First-principles data

Crystal; Space group; Case; experiment; Functional; Result
hexagonal gallium telluride; -; -; GaTe (C2/m): formation enthalpy -78.8 kJ/mol, or -0.40835 eV/atom (298 K, calorimetry); r2SCAN+rVV10; formation energy -0.41 eV/atom
LiCa; Pm-3m; -; -; DFT (LDA); atomic volume 28.8 Å3/atom
Eu3Au2Zn2As4; P-3m1; -; -; DFT (r2SCAN); bulk elastic modulus 66 GPa
CsRe2P2; I4/mmm; -; -; DFT (r2SCAN); formation energy -0.34 eV/atom
GeSSe; P3m1; two-dimensional crystal, number of layers: 1; -; PBE+D3(BJ); cleavage energy 0.36 J/m^2
Rb2HgSnTe4; I-42m; -; -; DFT (PBE); "crystallographic density Dx 5.37 g/cm^3; E_hull (compound itself excluded from the hull) -4 meV per atom; crystal binding energy relative to isolated atoms 2.39 eV/atom"
alpha-tin; -; -; volume 34.19 Å³/atom (diffraction); GFN1-xTB (tight binding); atomic volume 34.4 Å3/atom
MAX-phase Ti2CGe; -; (0001)-plane biaxial strain: +3%; unstrained Ti2CGe (211 MAX phase, P63/mmc): resistivity 30 μΩ cm (300 K); DFT (PBEsol); "phonon-limited basal-plane resistivity at room temperature 17.42 μΩ cm; phonon-limited resistivity along the c axis at room temperature 24.86 μΩ cm; total EPC strength λ 0.362; electron mean free path at room temperature 7.217 nm"